| compound | space group | case | lab value | functional | remark | result |
|---|---|---|---|---|---|---|
| Bi4Se3S3 | Pmc21 | point defect S_Bi, site 2b at 0.5 0.21 0.65 | - | r2SCAN+rVV10 with HSE06 band edges | further charges may be stable | transition level above valence band (+1/-1) 0.95 eV; transition level below conduction band (+1/-1) 0.73 eV |
| KPdHfF7 | Pnna | - | - | r²SCAN | - | nearest neighbours (Hf–F) 1.99 Å; nearest neighbours (Pd–F) 2.17 Å; nearest neighbours (K–F) 2.68 Å |
| Ca2NpIr3 | R-3m | - | - | r²SCAN | - | sizes of spin moments (with spin-orbit coupling, Np) 2.40 μB; net spin moment (with spin-orbit coupling) 2.70 μB per formula unit |
| Ni7Sn | Fm-3m | at 3 GPa | - | MACE-MPA-0 (machine-learned potential) | - | volume 11.7 Å³/atom |
| P42/mnm GeO2(110) on Ibam SiSe2(010) | - | - | - | r2SCAN+rVV10 | - | work of separation 0.31 J/m²; shortest distance across 3.23 Å; interface dipole 0.26 eV |
| MgNiSi2 | P21/m | - | - | r²SCAN | - | phonon energy below which half of the resistivity at 77 K lies 16 meV |
| Sn4Se3S | C2 | - | - | r²SCAN | - | density 5.544 g/cm³; mean distance to the nearest neighbour 2.852 Å; lattice constant a 5.395 Å; lattice constant b 15.21 Å; lattice constant c 5.431 Å; β of the conventional cell 90.31 ° |
| Na3PaF8 | I4/mmm | - | - | r²SCAN | - | rms displacement along one axis at 0 K (Na) 0.067 Å; rms displacement along one axis at 0 K (Pa) 0.030 Å; rms displacement along one axis at 0 K (F) 0.066 Å |
| Nb5N6 | P63/mcm | - | - | r²SCAN | - | superconducting gap 3.9 meV; gap spread 15 %; London penetration depth 100 nm; coherence length 6.9 nm; Sommerfeld coefficient with phonon enhancement 24 mJ/(K² mol of formula units); states of both spins at Fermi level 0.43 per eV per atom |
| LaAcO2(O2) | Cm | - | - | HSE06 | - | computed least direct gap 5.46 eV; computed band gap with spin-orbit coupling 5.18 eV; computed least direct gap with spin-orbit coupling 5.37 eV |
| BiV3O9 | C2221 | - | - | r²SCAN | - | electron mass (along c) 5.6 m_e; electron mass (along b) 12 m_e; electron mass (along a) 18 m_e |
| beta-LuBO3 | - | (01-12) facet | - | r2SCAN+rVV10 | - | surface energy 1.32 J/m2 |
| WCo2B4 | Immm | - | - | r²SCAN | - | states at the Fermi level 0.22 per eV per atom |
| SnGe2Se6 | C2/c | - | - | r2SCAN+rVV10 | - | electron density of states mass 0.37 m_e; effective density of conduction states at 300 K 5.7e+18 per cm³; distance to the next conduction band 0.23 eV; hole mass 1.2 m_e; hole density of states mass 2.0 m_e; effective density of valence states at 300 K 6.9e+19 per cm³ |
| Sc6CuZn5 | Cmmm | - | - | r²SCAN | - | plasma frequency 4.38 eV; rms Fermi velocity 4.29 ×10⁵ m/s; resistivity times mean free path 11.4 ×10⁻¹⁶ Ω m²; lowest plasma frequency 4.20 eV; highest plasma frequency 4.56 eV; resistivity times mean free path along best axis 10.5 ×10⁻¹⁶ Ω m² |
| LiCuMnO4 | Imma | - | - | r2SCAN+U | - | magnetic moment 0.14 μB/atom |
| Chevrel phase CdMo6S8 | - | - | - | r²SCAN | - | interband ε2 (0.5 eV) 19; interband ε2 (0.75 eV) 6.4; interband ε2 (1 eV) 3.6; interband ε2 (1.25 eV) 4.4; interband ε2 (1.5 eV) 8.1; interband ε2 (2 eV) 15 |
| FrRhF6 | R-3 | (11-20) facet, 12.0 Å film | - | r²SCAN | - | surface ionization energy 7.74 eV |
| Na2PdSe2 | Immm | - | - | r2SCAN with spin–orbit coupling | - | valence spin splitting 0.00 meV; valence spin splitting coefficient α 0.00 eV Å; conduction spin splitting 0.00 meV; conduction spin splitting coefficient α 0.00 eV Å |
| Rb2Pu2Br7 | Cmmm | - | - | r2SCAN+U | - | plasma frequency 0.28 eV; rms Fermi velocity 0.35 ×10⁵ m/s; resistivity times mean free path 234 ×10⁻¹⁶ Ω m²; lowest plasma frequency 0.04 eV; highest plasma frequency 0.45 eV; resistivity times mean free path along best axis 107 ×10⁻¹⁶ Ω m² |
| orthorhombic AgInS2 | - | hole transport | - | r2SCAN with spin–orbit coupling | The undoped crystal's own electrons and holes change the coefficient by 10 μV/K or more up to 10¹⁸ per cm³ at 900 K, and the second set's often at heavier doping and lower temperature too. Those values hang on the gap, and on giving electrons and holes the same relaxation time. r2SCAN usually makes a gap too narrow. HSE06 gives these bands a gap of 1.61 eV | highest power factor over relaxation time (300 K) 9.7 ×10¹⁰ W/(m K² s); highest power factor over relaxation time (600 K) 22 ×10¹⁰ W/(m K² s); highest power factor over relaxation time (900 K) 31 ×10¹⁰ W/(m K² s) |
| CoTiO3 | R-3 | - | ordered moment = 3.08 μB (for Co, at 1.5 K, by neutron diffraction, on a powder) | MS2 | - | spin moment of Co 2.48 μB |
| MgSc2HfS6 | R3 | holes | - | r2SCAN with spin–orbit coupling | - | highest power factor over relaxation time (with a coefficient of at least 100 microvolt per K, 300 K) 6.2 ×10¹⁰ W/(m K² s) |
| Hf2RhGa2 | P4/mbm | - | - | r²SCAN | - | unscreened plasma energy of free electrons 3.12 eV; least unscreened plasma energy over polarisations 2.63 eV; lowest plasmon 16.36 eV; sunlight absorbed by an opaque piece 48 %; daylight through a 10 nm film 23 %; width of hyperbolic range 0.00 eV |